Crystal & Symmetry & Case & measured & Functional & Theoretical energy band gap [eV] \\
\hline
kesterite-type Cu$_2$ZnSiTe$_4$ & - & - & Cu2ZnSiTe4 (stannite, I-42m): band gap = 1.47 eV (300 K, direct) & HSE06 & 1.3 \\
tungsten sesquioxide & #167 & no spin & - & GGA-PBE & 0.0 \\
RaSr$_4$ & #87 & - & - & r²SCAN & 0.0 \\
Ga$_2$AlN$_3$ & #156 & - & Ga2AlN3 (alloy, P63mc): band gap = 4.09 eV (film, photoluminescence peak) & GGA-PBEsol & 2.3 \\